At the HSE12 level, orthorhombic Sr2LiCuP2 (Pmm2) (m/n superlattice, m = 1, n = 1) shows a direction-averaged hole mass m_h (harmonic mean) of 0.361 m₀, an arithmetic mean of the Voigt and Reuss shear moduli of 39.44 GPa, a Hill Young's modulus E_H of 95.67 GPa, an isotropic Poisson ratio (VRH) of 0.213, a longitudinal sound velocity v_l (polycrystalline) of 5.234 km s⁻¹ and a speed of sound (shear waves, polycrystal) of 3.162 km s⁻¹.
At the r²SCAN+rVV10 level, monolayer WS2 on Ir(110) shows an unrelaxed W_sep of 1.72 J m⁻², an interface distance d of 2.18 Å and a contact work function of 4.89 eV.
According to PET-OMat-S (machine-learned potential), trigonal Nb2CoNi2Si4 (P3m1) has an arithmetic mean of the Voigt and Reuss shear moduli of 51.02 GPa, a Hill Young's modulus E_H of 137.9 GPa, a C11 of 213.6 GPa, a C12 of 123.8 GPa, a C13 of 124.2 GPa and a C33 of 222.5 GPa.
According to r²SCAN with HSE06 band edges, Co on Sc's site in thortveitite (Sc2Si2O7) (C2/m) (in the growth that favours it most) has a ΔH_f (E_F = E_VBM + E_g/2) of 0.80 eV.
At the r²SCAN + spin-orbit coupling level, tetragonal CoRhGa2 (P4/mmm) shows a Co orbital magnetic moment (spin quantization axis along c) of 0.037 μB, a Rh orbital magnetic moment (spin quantization axis along c) of -0.004 μB and an orbital moment μ_L of Rh for b-axis magnetisation of -0.002 μB.
At the DD-RSH-CAM level, Tb(K) in monoclinic CsKZrS3 (C2/c) (remark: further charges may be stable; 4f levels left out) shows a trap level E_t − E_v (+1/+2) of 2.94 eV and a trap depth E_c − E_t (+1/+2) of 1.07 eV.
According to r2SCAN, monoclinic BaSF (C2/m) has an average linear thermal expansion coefficient at 300 K of 17.8 ppm/°C, a coefficient of thermal expansion at 300 K in the full quasiharmonic approximation of 19.7 ppm/°C, an average Gruneisen parameter at 300 K of 1.46, a rate of pressure rise with temperature at constant volume at 300 K of 2.4 MPa/K, a ZPE-induced relative change in equilibrium volume of 0.65 % of volume and a mean atomic volume V_at (T = 300 K) of 23.22 Å³/atom. In experiments on BaSF (C2/m), the volume is 22.68 Å³/atom (293 K, diffraction).
According to r²SCAN+rVV10, monoclinic NaYP4O12 (C2/c) has a net spin moment of 0.00 μ_B/atom.
According to r2SCAN, orthorhombic MgGaF5 (C222_1) has an E_above_hull of 17 meV/atom, a cohesive energy of 4.56 eV atom⁻¹ and a volumetric mass density of 4.09 g cm⁻³.
At the DD-RSH-CAM level, Cu(In) in monoclinic indium niobate (P2/c) (with 25% copper) shows a calculated ε(lowest unoccupied) − ε(highest occupied) of 3.687 eV, a net μ_spin per cell of 2 μB and a largest single-site spin moment (m_max) of 1.303 μB.
At the r²SCAN+rVV10 level, Ag(001)/ZrSi2(111) shows a separation work of 1.86 J m⁻², a W_ad (capped at 2γ_metal) of 1.86 J m⁻², an angle of contact of 64 deg and an interface spacing of 1.74 Å.
At the r2SCAN level, trigonal HfZrCS (P-3m1) shows a Hf 5d PDOS at E_F (states/eV/Hf atom) of 0.22, a Zr 4d PDOS at E_F (states/eV/Zr atom) of 0.33, a C 2p PDOS at E_F (states/eV/C atom) of 0.029 and a S 3p PDOS at E_F (states/eV/S atom) of 0.028.
At the DD-r²SCANH with spin-orbit coupling level, Cs4In4O7 (C2) shows a calculated E_g of 3.71 eV.
According to HSE06, tetragonal Zr2TiO6 (P4_2/mnm) has a calculated direct band gap of 4.28 eV.
According to HSE06, tetragonal MgAg2MoSe4 (I-4) (remark: not the ground state) has a volumetric mass density of 5.093 g cm⁻³, a mean NN distance of 2.508 Å, an a-axis length of 6.050 Å, a lattice constant c of 11.61 Å and a mean distance between the molybdenum site and the 4 closest atoms of 2.427 Å.
According to r²SCAN+D3, cubic neodymium zirconate (Fd-3m) has a speed of sound for longitudinal waves of 6.94 km s⁻¹, a transverse sound velocity of 3.88 km s⁻¹ and a characteristic Debye temperature Θ of 535 K. Experiment gives it a Debye temperature of 514 K (pyrochlore, powder, calorimetric, heat capacity).
According to r2SCAN, hexagonal HoPdSn (P-62m) has a V_zz at the Sn nucleus of 9.18 ×10²¹ V/m² and an asymmetry parameter of the electric field gradient at Sn of 0.58.
According to r²SCAN + spin-orbit coupling, negative charge carriers (e⁻) in orthorhombic ordered BiTe0.5S2.5 (Cmcm) (remark: The undoped crystal's own electrons and holes change the coefficient by 10 μV/K or more up to 10¹⁹ per cm³ at 600 K and up to 10¹⁹ at 900 K, and the second set's often at heavier doping and lower temperature too. Those values hang on the gap, and on giving electrons and holes the same relaxation time. r2SCAN usually makes a gap too narrow. HSE06 gives these bands a gap of 0.59 eV) has an absolute Seebeck coefficient S(T = 900 K) at doping level N = 1e+18 cm⁻³ of -196 μV/K, an absolute Seebeck coefficient S(T = 900 K) at doping level N = 1e+19 cm⁻³ of -225 μV/K, an absolute Seebeck coefficient S(T = 900 K) at doping level N = 1e+20 cm⁻³ of -179 μV/K and an absolute Seebeck coefficient S(T = 900 K) at doping level N = 1e+21 cm⁻³ of -31 μV/K.
At the r2SCAN level, orthorhombic Sc7SnS5 (Cmcm) shows a plasma frequency of 2.58 eV, a root mean square (RMS) electron velocity on the Fermi surface of 2.52 ×10⁵ m/s, a ρ·λ of 20.3 ×10⁻¹⁶ Ω m², an ω_p,min of 2.06 eV, a plasma frequency along the direction where it is highest of 3.04 eV and a ρ_0λ along the best axis of 15.0 ×10⁻¹⁶ Ω m².
At the r²SCAN+rVV10 level, monoclinic C6H3N5 (P2_1/c) shows an electron mass 10° off the [101] direction of 2.3 m₀, an electron mass 3° off the [10−1] direction of 7.0 m₀ and an electron effective mass along b of 32 m₀.
At the r²SCAN+rVV10 and r²SCAN level, monoclinic CaNb2F12 (C2) (remark: signs depend on the cell's orientation) shows an e14 component of the piezoelectric stress tensor of 0.06 C/m2, an e16 component of the piezoelectric stress tensor of 0.05 C/m2, an e21 component of the piezoelectric stress tensor of 0.06 C/m2, an e22 component of the piezoelectric stress tensor of -0.06 C/m2, an e23 component of the piezoelectric stress tensor of -0.01 C/m2 and an e25 component of the piezoelectric stress tensor of -0.10 C/m2.
According to r2SCAN, rhombohedral CuInAl3GaO8 (R3m) ((0001) plane strained biaxially by -1.5%) has a volume per atom of 9.9 Å³/atom.
At the LDA level, cubic Rb2LiLuF6 (Fm-3m) shows an enthalpy of formation of -3.52 eV atom⁻¹.
At the r²SCAN+rVV10 level, tetragonal NbV3O10(001) surface (P-4m2) shows a surface ionization energy of 7.79 eV.